Task: estimate the r²SCAN+rVV10 result for Ba3SeF3 (No. 148) (for T = 300 K).
Answer: κL,a 3.0 W/(m·K), κ_lat (b axis) 3.0 W/(m·K) and κ_lat (c axis) 3.1 W/(m·K)

Task: estimate the DFT-PBEsol result for HfNb3O6 (No. 148) (remark: doubtful).
Answer: electron band mass 2.43 m_e

Task: estimate the DFT-r2SCAN result for Nb2W2Mo3 (No. 12).
Answer: volume 16.3 A^3/atom

Q: What does DFT-r2SCAN give for NaCuHf2Se5 (Cmcm)?
A: The volume is 23.7 A^3/atom.
Experiment gives NaCuHf2Se5 (Cmcm) a volume of 23.10 Å³/atom (diffraction).

Task: estimate the DFT-r2SCAN result for the complex formed by silicon-site germanium and silicon-site phosphorus (Ge_Si–P_Si) in β-trisilicon tetranitride.
Answer: pairing energy (Ge_Si^{0} + P_Si^{+} -> (Ge_Si–P_Si)^{+}, positive = bound) 0.06 eV and pairing energy (Ge_Si^{0} + P_Si^{-} -> (Ge_Si–P_Si)^{-}, positive = bound) 0.17 eV

Task: estimate the DFT-r2SCAN result for Sr4Bi2O9 (No. 14).
Answer: dNN(Bi–O) 2.03 Å and dNN(Sr–O) 2.39 Å

Q: What does r²SCAN+rVV10 give for the (100) MgBeSn2As4 surface (No. 82)?
A: The surface energy σ is 0.98 J/m2.

Q: What does DFT-r2SCAN give for BaPtO3 (barium platinate) (No. 186) (for T = 300 K)?
A: The frequency at 50% cumulative lattice thermal conductivity is 158 cm-1 and the frequency at 90% cumulative lattice thermal conductivity is 305 cm-1.

Task: estimate the DFT-HSE06 result for silicon-site beryllium (Be_Si) in a-SiO2 (remark: this method missed its lab check; a learned potential made the glass; HSE06 spreads holes too much in silica).
Answer: std. dev. over sites, vertical level vs. VBM, -1 → 0 0.09 eV, std. dev. over sites, vertical level vs. VBM, -1 → -2 0.24 eV and std. dev. over sites, vertical level vs. VBM, -2 → -1 0.06 eV

Q: What does r²SCAN+rVV10 give for SrAgScTe3 (No. 63)?
A: The K/G is 2.24, the longitudinal wave velocity is 3.44 km/s, the transverse speed of sound is 1.82 km/s, the Debye sound velocity vD is 2.03 km/s, the Debye temperature is 198 K and the minimum lattice thermal conductivity is 0.42 W/(m·K).

Q: What does G₀W₀@r²SCAN, plus r²SCAN's shift by spin-orbit coupling give for TlHgCl3 (No. 62) (after r2SCAN+rVV10 structural relaxation)?
A: The calculated smallest valence-to-conduction band separation at the same k-point is 4.31 eV.
When it is measured, the band gap is 2.74 eV (single crystal, 292 K, optical absorption edge).

Task: estimate the DFT-r2SCAN result for Ba2TmO3Cl (No. 129).
Answer: me* (DOS) 0.77 m_e, CB effective density of states at 300 K 1.7e+19 cm⁻³ and energy offset of the second conduction band from the first 0.59 eV

Q: What does r²SCAN with HSE06 band edges give for a bromine vacancy defect (Vac_Br) in SrBiO2Br (No. 63) (remark: further charges may be stable)?
A: The no-phonon line energy for hole trapping by the defect in charge state 0 is 3.20 eV, the dFC (hole capture, initial charge state 0) is 0.49 eV, the mean phonon energy of the q → q + 1 hole-capture transition with q = 0 is 40 meV, the Huang–Rhys factor S (lower bound, hole capture, q = 0) is 12.4, the classical barrier ΔEb for non-radiative hole capture in the 0 charge state is 3.73 eV and the emission maximum assuming radiative hole capture by a center of charge 0 is 2.71 eV.

Task: estimate the HSE06 + spin-orbit coupling result for conduction electrons in K2Mg5Sn3 (No. 139).
Answer: highest power factor normalised by the relaxation time at 300 K 15 ×10¹⁰ W/(m K² s), highest power factor normalised by the relaxation time at 600 K 32 ×10¹⁰ W/(m K² s) and highest power factor normalised by the relaxation time at 900 K 53 ×10¹⁰ W/(m K² s)

Q: What does DFT-r2SCAN give for Y3Mg3PtGa2 (P-62m)?
A: The bulk modulus B0 is 72 GPa.

Task: estimate the DFT-r2SCAN result for ordered AgGa0.5Al0.5S2 (No. 82).
Answer: calculated band-gap energy 2.04 eV

Q: What does DFT-r2SCAN give for La3FeSiS7 (No. 173)?
A: The La root mean square displacement (1D RMSD) at 298 K is 0.091 Å, the Fe root mean square displacement (1D RMSD) at 298 K is 0.149 Å, the Si root mean square displacement (1D RMSD) at 298 K is 0.085 Å and the S root mean square displacement (1D RMSD) at 298 K is 0.097 Å.

Task: estimate the r²SCAN+rVV10 result for HgPdS2 (No. 15).
Answer: hole density-of-states effective mass 2.4 m_e, 300 K effective density of valence-band states NV 9.2e+19 cm⁻³ and energy separation ΔE to the next valence band 0.07 eV

Task: estimate the DFT-r2SCAN result for CaPd2Sn (No. 194).
Answer: orbital-resolved DOS at EF for Ca 3d (eV⁻¹ per Ca atom) 0.32, orbital-resolved DOS at EF for Pd 4d (eV⁻¹ per Pd atom) 0.25, orbital-resolved DOS at EF for Sn 5s (eV⁻¹ per Sn atom) 0.045 and orbital-resolved DOS at EF for Sn 5p (eV⁻¹ per Sn atom) 0.85

Task: estimate the r²SCAN+rVV10 result for RbAg2BiBr6 (No. 146).
Answer: energy separation ΔE to the next valence band 0.00 eV

Task: estimate the r²SCAN+rVV10 result for CuInXeBr4 (R-3m).
Answer: calculated density 3.92 g/cm³, ΔE vs. competing phases 124 meV/atom and E_coh per atom 2.39 eV atom⁻¹

Task: estimate the r²SCAN+rVV10 result for CuMnFeTe3 (P21/m).
Answer: plasma frequency 2.37 eV, root-mean-square Fermi velocity 3.88 ×10⁵ m/s, electrical resistivity times electron MFP 37.1 ×10⁻¹⁶ Ω m², lowest plasma frequency ωp 1.03 eV, ωp,max 3.57 eV and best-axis ρλ 18.4 ×10⁻¹⁶ Ω m²

Task: estimate the r²SCAN+rVV10 result for SnO2-terminated cubic perovskite-structured BaSnO3(001) with a Bi(0001) overlayer.
Answer: interfacial distance 2.22 Å

Task: estimate the HSE06+D3 result for InI2 (indium(I) tetraiodoindate(III)) (No. 52).
Answer: net magnetization 0.00 μ_B/atom

Task: estimate the r²SCAN+U result for MnZrF6 (R-3) (at 300 K).
Answer: κL,a 1.5 W/(m·K), κ_lat (b axis) 1.5 W/(m·K) and κ_lat (c axis) 1.6 W/(m·K)

Task: estimate the DFT-r2SCAN result for Mg36C (No. 164) (spin polarisation off).
Answer: volume 21.9 A^3/atom

Q: What does r²SCAN+U give for LaCr3(BO3)4 (lanthanum chromium borate) (No. 155)?
A: The root-mean-square displacement of oxygen along the c axis at 298 K is 0.090 Å and the rms vibrational amplitude of oxygen in a direction perpendicular to c at 298 K is 0.076 Å.

Task: estimate the DFT-HSE06 result for RbKZrO3 (No. 15).
Answer: calculated smallest valence-to-conduction band separation at the same k-point 4.96 eV and calculated E_gap with SO coupling 4.96 eV

Q: What does DFT-HSE06 give for Pr2SnSi2S8 (No. 9) (remark: 4f levels left out)?
A: The calculated band-gap energy is 2.88 eV.

Q: What does DFT-r2SCAN give for Ba2Ag2SeSF2 (No. 99)?
A: The energy above the ground-state hull is 2 meV/atom, the E_coh per atom is 4.41 eV atom⁻¹ and the calculated density is 6.09 g/cm³.

Q: What does DFT-r2SCAN give for ScAuGe (No. 186)?
A: The modulus of rigidity is 50.7 GPa, the Young's modulus of elasticity is 132 GPa, the Poisson's ratio (μ) is 0.30, the calculated density is 9.33 g/cm³, the bulk modulus −V(∂P/∂V) is 110 GPa and the universal anisotropy index (5G_V/GR + KV/KR − 6) is 0.36.

Task: estimate the DFT-r2SCAN result for Cu2MgF6 (Pnnm).
Answer: pressure derivative of the band gap -50.2 meV/GPa, calculated dE_g/d ln V 2.60 eV, calculated direct band gap deformation potential ∂Eg,dir/∂ln V 2.50 eV, log-log slope of magnetic moment versus volume 0.02 and bulk modulus −V(∂P/∂V) 51.7 GPa